At the r2SCAN+rVV10 level, CuIn3P2Te2 (P-4m2) shows a phonon cutoff frequency of 328 cm-1, a highest LO phonon frequency at Γ of 320 cm-1, a mean phonon frequency of 161 cm-1, a ΘD from the first moment of the phonon DOS of 308 K, a largest frequency gap in the phonon band structure of 104 cm-1 and a zero-point vibrational energy (ZPVE) of 29.9 meV per atom.
At the DFT (r2SCAN) level, tetragonal ScRh2PdB (P4/mmm, No. 123) shows a 450 nm reflectance of 58 %, a 550 nm reflectance of 61 %, a 633 nm reflectance of 59 % and a 650 nm reflectance of 58 %.
At the r2SCAN+rVV10 level, triclinic C20H36NiS8 (P-1, No. 2) shows a rate of change of the band gap with pressure of -137 meV/GPa, a calculated dE_g/d ln V of 1.22 eV, a calculated volume deformation potential of the minimum direct band gap of 0.37 eV and a bulk modulus of 8.9 GPa.
At the r2SCAN with HSE06 band edges level, the S vacancy (V_S) in CuAu-type CuInS2 (in the growth limit that most favours this defect) shows a defect formation enthalpy with the Fermi energy at midgap of 0.97 eV.
According to r2SCAN+rVV10 shifted to the HSE06 gap, hexagonal AuF3 (P6_122, No. 178) has a n∞ of 1.85, a high-frequency dielectric constant of 3.43, a refractive index at 589 nm of 1.92, a birefringence in the long-wavelength limit of 0.223, a Δn at 589 nm of 0.263 and an Abbe number of 15.
According to DFT (r2SCAN), cubic Ti3Rh4Al8 (Fm-3m, No. 225) has a d(log moment)/d(log volume) of 7.69 and a bulk modulus of 158 GPa.
According to r2SCAN+rVV10, the LaOCl (001)–Co (0001) interface (remark: this method failed a lab check: a work of adhesion's change between two substrates) has a work of separation of 0.57 J/m2, an adhesion energy Wad (capped at twice the metal's surface energy) of 0.57 J/m2 and a contact angle (CA) of 141 degrees.
According to DFT (r2SCAN), orthorhombic Mg6Rh5Pt (Immm, No. 71) has an elastic constant C11 of 229 GPa, an elastic constant C12 of 96.4 GPa, an elastic constant C13 of 65.8 GPa, an elastic constant C22 of 198 GPa, an elastic constant C23 of 95.8 GPa and an elastic constant C33 of 229 GPa.
According to DFT (r2SCAN), a (100)-oriented surface of cubic Cr3Ni3C (Fd-3m, No. 227) has a surface energy γ of 2.6 J/m2.
According to HSE06 + spin-orbit coupling, holes in orthorhombic ordered Ga0.25Al0.75N (Pmn2_1, No. 31) has a maximum PF/τ at 300 K with a Seebeck coefficient of at least 100 μV/K in magnitude of 8.3 ×10¹⁰ W/(m K² s).
According to DFT (r2SCAN), Sc4Ta2Ga3C3 (C2/c) has a DOS-weighted average of E − EF over occupied Ga 4p states of -2.35 eV, a C 2p orbital occupancy per atom of 3.4 and a DOS-weighted average of E − EF over occupied C 2p states of -3.23 eV.
At the DFT (r2SCAN) level, cubic BaPt4Ge12 (Im-3, No. 204) shows a square root of the per-axis mean-square displacement (MSD) of Ba at 298 K of 0.093 Å, a square root of the per-axis mean-square displacement (MSD) of Pt at 298 K of 0.082 Å and a square root of the per-axis mean-square displacement (MSD) of Ge at 298 K of 0.097 Å.
According to r2SCAN+rVV10, monoclinic GaAlSe3 (Cc, No. 9) (300 K) has a frequency at 50% cumulative lattice thermal conductivity of 39 cm-1 and a frequency at 90% cumulative lattice thermal conductivity of 83 cm-1.
According to r2SCAN+rVV10, P4/nmm LaOCl(001) on Pm-3m CsPbBr3(100) has a work of separation of 0.341 J/m2, a shortest distance across the interface of 2.84 Å and an interface dipole potential of 0.429 eV.
At the r2SCAN+rVV10 level, Y3BiSb2 (P-3m1) shows a closest Y–Sb contact distance of 3.09 Å and a closest Y–Bi contact distance of 3.14 Å.
According to DFT-PBEsol, AgBC4P3N (R3m) has a formation energy of 0.9 eV atom⁻¹.
According to DFT (r2SCAN), orthorhombic ZnTiN2 (Pmc2_1, No. 26) has a mass per unit volume of 4.92 g/cc, a decomposition energy ΔEd (compound minus competing phases) of 13 meV per atom and a cohesive energy of the solid of 4.98 eV atom⁻¹.
At the PET-OMat-S (machine-learned potential) level, monoclinic Hf7Mn2 (C2/m, No. 12) (remark: without LO-TO splitting) shows a maximum zone-center phonon frequency (no LO-TO splitting) of 220 cm-1.
According to DFT (r2SCAN), Ti4Ru5Ge (P4/mmm) has an unscreened Drude plasma energy of 3.42 eV, an unscreened plasma energy (minimum over polarisation directions) of 0.97 eV, an energy of the lowest plasmon mode of 11.41 eV, a solar absorptance of an opaque sample of 44 %, a T_vis of a 10 nm film of 11 % and a width of the hyperbolic region of 0.22 eV.
At the DFT (r2SCAN) level, Yb2Fe12P7 (P-6) shows a partial DOS of Yb 5d states at EF per eV and Yb atom of 0.23, a partial DOS of Yb 4f states at EF per eV and Yb atom of 0.72, a partial DOS of Fe 3d states at EF per eV and Fe atom of 0.70 and a partial DOS of P 3p states at EF per eV and P atom of 0.16.
At the hybrid DFT (HSE06) level, Bi vacancy in Ti2Ir2BiAs (Pm) (site 1a at 0.49 0 0.01) shows a (+/0) CTL above the VBM of 0.40 eV, a (+/0) CTL below the CBM of 0.84 eV, a (0/-) CTL above the VBM of 0.57 eV, a (0/-) CTL below the CBM of 0.67 eV, a (-/2-) CTL above the VBM of 0.86 eV and a (-/2-) CTL below the CBM of 0.38 eV.
According to revPBE+D3, Cr2GeC MAX phase (P63/mmc) has a cell parameter a of 2.900 Å and a c-axis lattice parameter of 11.871 Å. As measured, it has a = 2.954, c = 12.08 Å (MAX phase).
At the DFT (r2SCAN) level, Li2SnSe3 (Cc) shows a volume per atom of 26 Å^3/atom. In experiments on Li2SnSe3 (Cc), the volume is 25.08 Å³/atom (173 K, diffraction).
At the DFT (r2SCAN) level, orthorhombic Ti2TaNb2B6 (Cmmm, No. 65) shows a calculated band gap Eg of 0.0 eV.
According to DFT-PBEsol, hexagonal Ti3Co2Cu3 (P-62m, No. 189) has a volume per atom of 13 Å^3/atom.
At the r2SCAN+rVV10 with HSE06 band edges level, Mg incorporated on the Sc sublattice (Mg_Sc) in orthorhombic Sc2Te3 (Fddd, No. 70) (16g site at (0.12, 0.12, 0.37), under growth conditions most favorable to the defect) shows a defect formation enthalpy with the Fermi energy at midgap of 0.17 eV.
At the DFT (LDA) level, orthorhombic Rb2CdI3Cl (Immm, No. 71) shows a one-third of the trace of the high-frequency dielectric tensor of 3.757, a static refractive index n(0) averaged over directions of 1.938 and a lowest zone-center optical phonon frequency (negative if imaginary) of -34.52 cm-1.
At the r2SCAN+rVV10 level, P3121 GeO2(10-11) on F-43m BAs(110) shows a shortest distance across the interface of 1.40 Å.
According to DFT (r2SCAN), a (10-10)-oriented surface of hexagonal La(OH)3 has a surface ionization potential of 5.9 eV.
At the DFT (r2SCAN) level, Zr2Ti4Au3N3 (C2/c) shows a plasma frequency of 3.17 eV, an RMS Fermi velocity of 3.30 ×10⁵ m/s, a ρλ of 17.4 ×10⁻¹⁶ Ω m², a lowest free-carrier plasma energy of 1.74 eV, a maximum plasma energy ħω_p of 3.80 eV and a resistivity–mean free path product along the best axis of 12.3 ×10⁻¹⁶ Ω m².
According to hybrid DFT (HSE06), tetragonal Ca2NiPd4Ge3 (P-4m2, No. 115) has a calculated band gap Eg of 0.0 eV.
According to r2SCAN+rVV10 with HSE06 band edges, S incorporated on the O sublattice (S_O) in monoclinic SnHPO4 (P2_1/c, No. 14) (4e (0.49, 0.08, 0.77)) has a number of unpaired electrons (q = +2) of 0.00, a number of unpaired electrons (q = +1) of 1 and a number of unpaired electrons (q = 0) of 0.00.